DFT results

We ran DFT (r2SCAN) on Y2RhSbO7 in Imma (at 600 K) and found that its phonon thermal conductivity along the a axis is 3.8 W/mK, its κL along b is 4.4 W/mK and its κL along c is 4.0 W/mK. We ran DFT (r2SCAN) on monoclinic SrMgGe2O6 in C2/c, no. 15 (300 K) and found that its phononic part of the thermal conductivity is 5.2 W/mK, its lattice thermal conductivity κl in the absence of isotopic disorder is 5.3 W/mK, its lattice thermal conductivity of a polycrystal with 100 nm grains is 3.5 W/mK, its lattice thermal diffusivity is 2.1 mm²/s, its volumetric specific heat at constant volume is 2.46 MJ/(m³ K) and its heat-capacity-weighted anharmonic phonon linewidth as a percentage of frequency is 1.7. We ran r2SCAN+rVV10 on trigonal BaCa2Sb2 in P-3m1, no. 164 (300 K) and found that its phonon thermal conductivity along the a axis is 3.3 W/mK, its κL along b is 3.3 W/mK and its κL along c is 3.6 W/mK. When monoclinic FeCrV4O12 in C2, no. 5 (600 K) is calculated with r2SCAN+U, the phonon thermal conductivity along the a axis is 1.8 W/mK, the κL along b is 2.1 W/mK and the κL along c is 2.6 W/mK. Experiment gives AlTaO4 (C2/m) a thermal conductivity of 3.9 W/(m K) (polycrystal, 94.5% dense, 298 K, laser flash with DSC heat capacity). When tetragonal AlTaO4 in I4_1/a, no. 88 (300 K) is calculated with DFT (r2SCAN), the phonon thermal conductivity along the a axis is 9.4 W/mK, the κL along b is 9.4 W/mK and the κL along c is 7.3 W/mK. When MnTa2S6 in C2/m (at 600 K) is calculated with r2SCAN+rVV10, the phonon thermal conductivity along the a axis is 1.3 W/mK, the κL along b is 13 W/mK and the κL along c is 5.2 W/mK. When monoclinic Y2NiRhO6 in P2_1/c, no. 14 (600 K) is calculated with r2SCAN+U, the phonon thermal conductivity along the a axis is 2.7 W/mK, the κL along b is 3.0 W/mK and the κL along c is 2.7 W/mK. We ran DFT (r2SCAN) on orthorhombic GaO in Immm, no. 71 (300 K) and found that its phononic part of the thermal conductivity is 15 W/mK, its lattice thermal conductivity κl in the absence of isotopic disorder is 15 W/mK, its lattice thermal conductivity of a polycrystal with 100 nm grains is 7.6 W/mK, its lattice thermal diffusivity is 6.0 mm²/s, its volumetric specific heat at constant volume is 2.47 MJ/(m³ K) and its heat-capacity-weighted anharmonic phonon linewidth as a percentage of frequency is 4.1. When tetragonal AgAlSiS4 in I-4, no. 82 (300 K) is calculated with DFT (r2SCAN), the phonon thermal conductivity along the a axis is 2.8 W/mK, the κL along b is 2.8 W/mK and the κL along c is 2.7 W/mK. We ran DFT (r2SCAN) on Cu2FeInS4 in I-42m (at 300 K) and found that its phononic part of the thermal conductivity is 10 W/mK, its lattice thermal conductivity κl in the absence of isotopic disorder is 10 W/mK, its lattice thermal conductivity of a polycrystal with 100 nm grains is 3.9 W/mK, its lattice thermal diffusivity is 5.4 mm²/s, its volumetric specific heat at constant volume is 1.92 MJ/(m³ K) and its heat-capacity-weighted anharmonic phonon linewidth as a percentage of frequency is 2.0. When monoclinic Y4OsBr4 in C2/c, no. 15 (600 K) is calculated with r2SCAN+rVV10, the phonon thermal conductivity along the a axis is 0.67 W/mK, the κL along b is 0.67 W/mK and the κL along c is 1.4 W/mK. We ran DFT (r2SCAN) on orthorhombic Sr3VN3 in Cmcm, no. 63 (300 K) and found that its phononic part of the thermal conductivity is 4.1 W/mK, its lattice thermal conductivity κl in the absence of isotopic disorder is 4.1 W/mK, its lattice thermal conductivity of a polycrystal with 100 nm grains is 2.4 W/mK, its lattice thermal diffusivity is 2.2 mm²/s, its volumetric specific heat at constant volume is 1.87 MJ/(m³ K) and its heat-capacity-weighted anharmonic phonon linewidth as a percentage of frequency is 2.8. When tetragonal FeVAsO6 in P4_2nm, no. 102 (300 K) is calculated with r2SCAN+U, the phonon thermal conductivity along the a axis is 13 W/mK, the κL along b is 13 W/mK and the κL along c is 15 W/mK. When perovskite KMgH3 (600 K) is calculated with DFT (r2SCAN), the phononic part of the thermal conductivity is 5.4 W/mK, the lattice thermal conductivity κl in the absence of isotopic disorder is 5.6 W/mK, the lattice thermal conductivity of a polycrystal with 100 nm grains is 4.3 W/mK, the lattice thermal diffusivity is 2.0 mm²/s, the volumetric specific heat at constant volume is 2.65 MJ/(m³ K) and the heat-capacity-weighted anharmonic phonon linewidth as a percentage of frequency is 8.0. We ran DFT (r2SCAN) on half-Heusler ZrCoAs (300 K) and found that its phononic part of the thermal conductivity is 23 W/mK, its lattice thermal conductivity κl in the absence of isotopic disorder is 24 W/mK, its lattice thermal conductivity of a polycrystal with 100 nm grains is 15 W/mK, its lattice thermal diffusivity is 9.9 mm²/s, its volumetric specific heat at constant volume is 2.34 MJ/(m³ K) and its heat-capacity-weighted anharmonic phonon linewidth as a percentage of frequency is 0.43. We ran DFT (r2SCAN) on LaZnPO in P4/nmm (at 300 K) and found that its phonon thermal conductivity along the a axis is 10 W/mK, its κL along b is 10 W/mK and its κL along c is 3.7 W/mK. When tetragonal ordered Mg0.5Hg0.25Cd0.25S in I-42m, no. 121 (300 K) is calculated with DFT (r2SCAN), the phonon thermal conductivity along the a axis is 4.8 W/mK, the κL along b is 4.8 W/mK and the κL along c is 2.1 W/mK. When monoclinic TlSmW2O8 in C2/c, no. 15 (600 K) is calculated with DFT (r2SCAN), the phononic part of the thermal conductivity is 1.2 W/mK, the lattice thermal conductivity κl in the absence of isotopic disorder is 1.2 W/mK, the lattice thermal conductivity of a polycrystal with 100 nm grains is 1.1 W/mK, the lattice thermal diffusivity is 0.42 mm²/s, the volumetric specific heat at constant volume is 2.78 MJ/(m³ K) and the heat-capacity-weighted anharmonic phonon linewidth as a percentage of frequency is 4.7. When orthorhombic BaSr2TiO5 in Immm, no. 71 (300 K) is calculated with DFT (r2SCAN), the phononic part of the thermal conductivity is 3.4 W/mK, the lattice thermal conductivity κl in the absence of isotopic disorder is 3.4 W/mK, the lattice thermal conductivity of a polycrystal with 100 nm grains is 2.8 W/mK, the lattice thermal diffusivity is 1.5 mm²/s, the volumetric specific heat at constant volume is 2.30 MJ/(m³ K) and the heat-capacity-weighted anharmonic phonon linewidth as a percentage of frequency is 3.7. When Sr2GdO4 in Pbam (at 600 K) is calculated with DFT (r2SCAN), the phonon thermal conductivity along the a axis is 2.3 W/mK, the κL along b is 2.4 W/mK and the κL along c is 3.4 W/mK. We ran r2SCAN+U on trirutile V2WO6 (600 K) and found that its phononic part of the thermal conductivity is 5.1 W/mK, its lattice thermal conductivity κl in the absence of isotopic disorder is 5.1 W/mK, its lattice thermal conductivity of a polycrystal with 100 nm grains is 4.1 W/mK, its lattice thermal diffusivity is 1.4 mm²/s, its volumetric specific heat at constant volume is 3.58 MJ/(m³ K) and its heat-capacity-weighted anharmonic phonon linewidth as a percentage of frequency is 4.5. We ran DFT (r2SCAN) on monoclinic NaNd2RuO6 in P2_1/c, no. 14 (600 K) and found that its phononic part of the thermal conductivity is 1.7 W/mK, its lattice thermal conductivity κl in the absence of isotopic disorder is 1.7 W/mK, its lattice thermal conductivity of a polycrystal with 100 nm grains is 1.5 W/mK, its lattice thermal diffusivity is 0.58 mm²/s, its volumetric specific heat at constant volume is 3.02 MJ/(m³ K) and its heat-capacity-weighted anharmonic phonon linewidth as a percentage of frequency is 6.6. We ran DFT (r2SCAN) on trigonal La6NiGe2S14 in P3, no. 143 (300 K) and found that its phononic part of the thermal conductivity is 1.6 W/mK, its lattice thermal conductivity κl in the absence of isotopic disorder is 1.6 W/mK, its lattice thermal conductivity of a polycrystal with 100 nm grains is 1.1 W/mK, its lattice thermal diffusivity is 0.97 mm²/s, its volumetric specific heat at constant volume is 1.62 MJ/(m³ K) and its heat-capacity-weighted anharmonic phonon linewidth as a percentage of frequency is 2.4. When monoclinic Mg5CdS6 in C2/m, no. 12 (300 K) is calculated with DFT (r2SCAN), the phonon thermal conductivity along the a axis is 4.5 W/mK, the κL along b is 4.3 W/mK and the κL along c is 4.7 W/mK. When orthorhombic SrSnO3 in Pnma, no. 62 (600 K) is calculated with DFT (r2SCAN), the phonon thermal conductivity along the a axis is 2.7 W/mK, the κL along b is 2.7 W/mK and the κL along c is 2.6 W/mK. When monoclinic ordered ZrSe0.5S1.5 in C2/m, no. 12 (300 K) is calculated with r2SCAN+rVV10, the phononic part of the thermal conductivity is 7.5 W/mK, the lattice thermal conductivity κl in the absence of isotopic disorder is 7.6 W/mK, the lattice thermal conductivity of a polycrystal with 100 nm grains is 4.1 W/mK, the lattice thermal diffusivity is 4.8 mm²/s, the volumetric specific heat at constant volume is 1.57 MJ/(m³ K) and the heat-capacity-weighted anharmonic phonon linewidth as a percentage of frequency is 3.8. When triclinic ordered Hf0.75Ti0.25O2 in P-1, no. 2 (300 K) is calculated with DFT (r2SCAN), the phonon thermal conductivity along the a axis is 4.5 W/mK, the κL along b is 4.5 W/mK and the κL along c is 4.8 W/mK. We ran DFT (r2SCAN) on rhombohedral ordered Ga0.5Al1.5O3 in R-3, no. 148 (300 K) and found that its phonon thermal conductivity along the a axis is 17 W/mK, its κL along b is 17 W/mK and its κL along c is 19 W/mK.